First-principles data

With r²SCAN, we obtain for Ag₂SO₂ (Fdd2, No. 43) a density of 6.291 g/cm³, a mean distance to the nearest neighbour of 2.083 Å, a lattice constant a of 10.78 Å, a lattice constant b of 12.85 Å, a lattice constant c of 4.264 Å and a mean distance from O to its 2 nearest neighbours of 2.071 Å.
With r2SCAN+SOC, we obtain for a Ba-on-Sr substitution (9-fold site) in Sr₂Ir₂InSi (P4mm, No. 99) (on 1 of 8 sublattice sites) a substitution energy of 0.22 eV.
Calculations on cotunnite-type SnCl2 (Pnma) with r2SCAN+rVV10 yield a gap slope with pressure of -6.9 meV/GPa, a calculated gap slope with log volume of 0.13 eV, a calculated least direct gap slope with log volume of -1.10 eV and a hydrostatic bulk modulus of 19.0 GPa. As measured, SnCl2 (Pnma) has a bulk modulus of 27.9 GPa (cotunnite, 300 K, high-pressure powder XRD).
With r²SCAN, we obtain for Ag₅As (Cmmm, No. 65) an elastic constant (C11) of 123 GPa, an elastic constant (C12) of 87.3 GPa, an elastic constant (C13) of 91.1 GPa, an elastic constant (C22) of 119 GPa, an elastic constant (C23) of 87.9 GPa and an elastic constant (C33) of 122 GPa.
Calculations on a N-on-Se substitution in CuAuSe₄ (P2₁/m, No. 11) (Wyckoff 2e, fractional coordinates (0.57, 0.25, 0.63), defect formation energy minimized over allowed chemical potentials) with r2SCAN with HSE06 band edges yield a formation energy with Fermi level in mid gap of 3.70 eV.
With r²SCAN, we obtain for BaSrScBiO₆ (R3, No. 146) (remark: doubtful) a hole mass (harmonic mean over directions) of 2.684 m_e.
With r²SCAN, we obtain for BaCa3Ge8 (R32) a lowest optical phonon at the zone centre (negative if imaginary) of -41.24 cm⁻¹.
With r²SCAN, we obtain for Ni9AlSb2 (P4/mmm) a states at the Fermi level per eV per atom of its element (Ni 3d) of 0.41, a states at the Fermi level per eV per atom of its element (Al 3p) of 0.090, a states at the Fermi level per eV per atom of its element (Sb 5s) of 0.007 and a states at the Fermi level per eV per atom of its element (Sb 5p) of 0.26.
Calculations on RhSeF (P3m1, No. 156) with r2SCAN+rVV10 and r2SCAN (remark: signs depend on the cell's orientation) yield a piezoelectric strain coefficient (d15) of 2.6 pC/N, a piezoelectric strain coefficient (d22) of 0.8 pC/N, a piezoelectric strain coefficient (d31) of -1.9 pC/N and a piezoelectric strain coefficient (d33) of -6.2 pC/N.
Calculations on YFe₄In (F4̄3m, No. 216) with r²SCAN yield a mean Bader charge (Y) of 1.52 e, a mean Bader charge (Fe) of -0.33 e and a mean Bader charge (In) of -0.19 e.
Calculations on a N-on-O substitution in Nb₂P₄O₁₅ (P2₁, No. 4) (lattice site 2a (0.48 0.77 0.72), growth environment most favourable for its incorporation) with r2SCAN with HSE06 band edges yield a formation energy with Fermi level at valence band top (charge +2) of -1.45 eV, a formation energy with Fermi level at valence band top (charge 0) of 3.01 eV and a formation energy with Fermi level at valence band top (charge -1) of 5.42 eV.
Calculations on Y3PtCu3 (Imm2) with r²SCAN yield a mean Bader charge (Y) of 1.62 e, a mean Bader charge (Pt) of -1.68 e and a mean Bader charge (Cu) of -1.06 e.
With r2SCAN+rVV10, we obtain for a γ-Mg₂GeO₄(110)/orthorhombic lanthanum scandate (001) junction a work of separation of 2.97 J/m², a shortest distance across of 1.79 Å and an interface dipole of 1.61 eV.
Calculations on AsS₂ (P2₁, No. 4) with r2SCAN+rVV10 yield an electron density of states mass of 0.92 m_e, an effective density of conduction states at 300 K of 2.2e+19 per cm³, a distance to the next conduction band of 0.35 eV, a hole mass of 0.96 m_e, a hole density of states mass of 1.3 m_e and an effective density of valence states at 300 K of 3.6e+19 per cm³.
Calculations on Mn3Se2S4 (P3m1) with HSE06 yield a calculated gap of one spin of 1.53 eV.
Calculations on BaGeB2S6 (P1) with r²SCAN yield a shear modulus of 29.4 GPa, a Young's modulus of 73.3 GPa, a Poisson ratio of 0.25, a density of 3.54 g/cm³, a hydrostatic bulk modulus of 47.6 GPa and a universal anisotropy index of 1.3.
Calculations on AlBN₂ (Cm, No. 8) (+1.5% (001) biaxial strain) with r2SCAN+rVV10 yield a lattice constant a of 5.718 Å, a lattice constant b of 2.751 Å, a lattice constant c of 4.795 Å, a density of 2.982 g/cm³, a mean distance to the nearest neighbour of 1.591 Å and a shortest distance from N to its first shell of neighbours of 1.496 Å.
With r²SCAN, we obtain for In₃Al₃As₂Sb₄ (P3m1, No. 156) an elastic constant C44 of 23.29 GPa, a Poisson's ratio (Hill average) of 0.277, a Vickers hardness (empirical estimate) of 4.240 GPa, a longitudinal speed of sound in a polycrystal of 4.317 km/s, a transverse speed of sound in a polycrystal of 2.397 km/s and an elastic Debye temperature of 255.6 K.
Calculations on TaPt₃ (P2₁/m, No. 11) with r²SCAN yield an interband ε2 (3 eV) of 29 and an interband ε2 (5 eV) of 11.
Calculations on LiIO3 (P63) with r²SCAN yield a quadrupole coupling size (I) of 910 MHz, a highest NQR line (I) of 273 MHz, a field gradient Vzz (O) of 14.1 ×10²¹ V/m², a field gradient's asymmetry (O) of 0.16, a quadrupole coupling size (O) of 8.71 MHz and a highest NQR line (O) of 2.60 MHz.
With r2SCAN+U, we obtain for MnP₄O₁₂ (C2/c, No. 15) a net magnetic moment of 0.00 μB/atom.
Calculations on a Sn self-interstitial in chalcopyrite BeSnAs₂ (in the growth limit that most favours this defect) with r2SCAN with HSE06 band edges (remark: further charges may be stable) yield a formation energy with Fermi level at valence band top (charge +4) of 3.37 eV, a formation energy with Fermi level at valence band top (charge +3) of 3.02 eV, a formation energy with Fermi level at valence band top (charge +2) of 3.31 eV, a formation energy with Fermi level at valence band top (charge +1) of 4.15 eV and a formation energy with Fermi level at valence band top (charge 0) of 4.24 eV.
Calculations on TlCuPaSe₄ (P2₁/m, No. 11) with r2SCAN+rVV10 yield a states at the Fermi level per eV per atom of its element (Tl 6s) of 0.001, a states at the Fermi level per eV per atom of its element (Tl 6p) of 0.008, a states at the Fermi level per eV per atom of its element (Cu 3d) of 0.060, a states at the Fermi level per eV per atom of its element (Pa 6d) of 0.032, a states at the Fermi level per eV per atom of its element (Pa 5f) of 0.41 and a states at the Fermi level per eV per atom of its element (Se 4p) of 0.083.
Calculations on As₈Te₃ (R3̄m, No. 166) (-3% (0001) biaxial strain) with optB88-vdW yield a calculated band gap of 0.00 eV.
With r2SCAN+rVV10, we obtain for TaI₂Br₃ (Pmmn, No. 59) an energy above hull of 63 meV/atom, a cohesive energy of 3.39 eV/atom, a density of 4.66 g/cm³ and a formation energy with spin-orbit coupling of -0.776 eV/atom.
Calculations on Mn₂V₃Te₈ (C2/m, No. 12) with r2SCAN+rVV10 yield a states at Fermi level with spin-orbit coupling of 0.47 per eV per atom.
With r²SCAN, we obtain for Se 3d core electrons in rock-salt ScSe (Fm3̄m, No. 225) (reference: 2H-NbSe2, in space group 194) a binding energy from the Fermi level of 55.43 eV, a binding energy shift of 2.33 eV, an initial state part of the shift of 1.98 eV and a screening part of the shift of 0.35 eV.
With PBEsol, we obtain for Y₃ScGa₄O₁₂ (Pm, No. 6) a formation energy of -2.79 eV/atom.
With r²SCAN, we obtain for ScFe₃B₂ (P6/mmm, No. 191) a plasma frequency of 4.30 eV, a rms Fermi velocity of 4.37 ×10⁵ m/s, a resistivity times mean free path of 13.8 ×10⁻¹⁶ Ω m², a lowest plasma frequency of 2.69 eV, a highest plasma frequency of 6.40 eV and a resistivity times mean free path along best axis of 7.10 ×10⁻¹⁶ Ω m².
With rVV10, we obtain for Ag2HfBr6 (P-31m) a shear modulus (Hill average) of 6.24 GPa, a Young's modulus (Hill average) of 16.94 GPa, an elastic constant C11 of 37.38 GPa, an elastic constant C12 of 20.45 GPa, an elastic constant C13 of 9.86 GPa and an elastic constant C33 of 28.07 GPa.
With r²SCAN, we obtain for SrCePt₂As₂ (P3̄m1, No. 164) a magnetisation of 0.071 T and a spin polarisation at Fermi level of 74 %.
With r2SCAN+U, we obtain for Mn(BF₄)F (C2/c, No. 15) a density of 2.91 g/cm³ and an energy above competing phases of 15 meV/atom.